DFT results

Calculations on K incorporated on the Rb sublattice in orthorhombic RbOH·H2O [Cmc21] (at the allowed chemical potentials that minimize its formation energy) with r²SCAN with HSE06 band edges yield a formation energy for EF in the middle of the band gap of 0.04 eV. With HSE, we obtain for the point defect Se_Br in C12H18Br4 [Cc] (site at 0.29 0.46 0.64, multiplicity 4, Wyckoff letter a) a charge-state transition level (+/0) referenced to the VBM of 0.08 eV, a charge-state transition level (+/0) under the CBM of 5.28 eV, a charge-state transition level (0/-) referenced to the VBM of 2.95 eV and a charge-state transition level (0/-) under the CBM of 2.41 eV. With r²SCAN, we obtain for SrMo2O4(AsO4)2 [P2_1/c] an average volume of strontium atoms by Bader partitioning of 17.9 Å3, an average volume of molybdenum atoms by Bader partitioning of 9.0 Å3, an average volume of arsenic atoms by Bader partitioning of 7.5 Å3 and an average volume of oxygen atoms by Bader partitioning of 15.0 Å3. Calculations on CuCoPtS4 [Imma] with r²SCAN + SOC yield a SOC-corrected r2SCAN band gap of 0.67 eV. With r²SCAN+U, we obtain for a random alloy of Gd0.875Y0.125VO3 [Pnma] a mixing enthalpy of 0.3 meV/atom, a solid-solution interaction parameter W of 0.015 eV per shared site, a total spin moment per atom of 0.82 μ_B/atom, a mass density of 7.15 g cm⁻³ and an excess volume over the linear Vegard interpolation between end members of 0.0 %. Calculations on the In0.375Al0.25Ga0.375N/Al0.6875In0.3125N interface, (0001) orientation, at the in-plane lattice constant of In0.25Ga0.75N with HSE06 + SOC yield a conduction band discontinuity ΔEc (positive if higher in Al0.6875In0.3125N) of 0.479 eV, a calculated bandgap of In0.375Al0.25Ga0.375N of 2.325 eV and a calculated bandgap of Al0.6875In0.3125N of 2.962 eV. Calculations on CsRb3S2 [P-4m2] with HSE yield a lowest Γ-point phonon frequency excluding acoustic modes (imaginary reported as negative) of 40.84 cm⁻¹. With r²SCAN+rVV10, we obtain for NiAs2S4 [P2_1/m] a net spin moment of 0.0 μ_B/atom. Calculations on C15 ZrCr2 [Fd-3m] with r²SCAN+rVV10 yield a volume of 16 Å³/atom. In the lab, it shows a volume of 15.65 Å³/atom (diffraction). Calculations on Lu3Si5 deposited on InGaP2(001) with r²SCAN with HSE06 band edges (remark: this method failed a lab check: a barrier's change between two contacts on one III–V crystal; this method failed a lab check: a barrier's change between two nitrides or other such compounds on Si or Ge) yield an n-SBH of 0.55 eV and a p-SBH of 1.18 eV. With GGA-PBEsol, we obtain for Sr2BiSb2 [Immm] (constrained to the Ba2BiSb2 lattice) a lowest Γ-point phonon frequency excluding acoustic modes (imaginary reported as negative) of 53.83 cm⁻¹. With DFT-LDA, we obtain for the (0 1 0) face of Ag2ClBr [Fmm2] (11.8-Å-thick slab) a conduction band minimum below the vacuum level of 4.7 eV. With r²SCAN, we obtain for PrPt [Pnma] a density of states at the Fermi level with spin-orbit coupling of 0.53 per eV per atom. Calculations on Li2GeAs2 [P2_1/c] with r²SCAN yield an average volume of lithium atoms by Bader partitioning of 4.1 Å3, an average volume of germanium atoms by Bader partitioning of 19.7 Å3 and an average volume of arsenic atoms by Bader partitioning of 38.0 Å3. With r²SCAN+rVV10, we obtain for the (1 0 1) face of diboron trisulfide [P2_1/c] (top layer S (out of BS), then B (out of BS), S, BS, B4S6, BS, S, BS, BS and S) a surface energy σ of 0.2 J/m2. Calculations on La2Pd3ZnP4 [P-4m2] with r²SCAN yield a wavelength of the dip in R(λ) of 660 nm and a reflectance at the dip minimum of 41 %. With r²SCAN, we obtain for La2SeSF2 [P4mm] (absolute temperature 300 K) a κL,a of 3.6 W/m-K, a κL along b of 3.6 W/m-K and a κ_lat (c axis) of 3.1 W/m-K. With r²SCAN, we obtain for cubic Y2O3 [Ia-3] a specific heat capacity at 300 K of 0.451 J/g·K. With r²SCAN+rVV10, we obtain for Cs3PdS2 [R-3c] a nearest-neighbour Pd–S distance of 2.26 Å and a nearest-neighbour Cs–S distance of 3.47 Å. With r²SCAN, we obtain for Sr3NiSn3 [C2/m] a Sr 4d PDOS at EF (states/eV/Sr atom) of 0.33, a Ni 3d PDOS at EF (states/eV/Ni atom) of 0.73, a Sn 5s PDOS at EF (states/eV/Sn atom) of 0.026 and a Sn 5p PDOS at EF (states/eV/Sn atom) of 0.41. With GGA-PBEsol, we obtain for CuPdAg4 [Pmmm] a bulk elastic modulus of 138 GPa. With r²SCAN+rVV10, we obtain for Rb3Pb2CeS6 [C2/m] a lead electric field gradient (Vzz) of 1.61 ×10²¹ V/m² and an asymmetry parameter of the electric field gradient at Pb of 0.51. Calculations on arsenic monosulfide [Pbcn] with r²SCAN+rVV10 yield a 44 component of the elastic stiffness tensor in Voigt notation of 5.9 GPa, a 55 component of the elastic stiffness tensor in Voigt notation of 36.2 GPa and a 66 component of the elastic stiffness tensor in Voigt notation of 13.3 GPa. With HSE06 + SOC, we obtain for electron carriers in PdGeS [Pca2_1] a Seebeck coefficient α for a doping density of 1e+18/cm³ at 300 K of -374 uV/K, a Seebeck coefficient α for a doping density of 1e+19/cm³ at 300 K of -191 uV/K, a Seebeck coefficient α for a doping density of 1e+20/cm³ at 300 K of -65 uV/K and a Seebeck coefficient α for a doping density of 1e+21/cm³ at 300 K of -32 uV/K.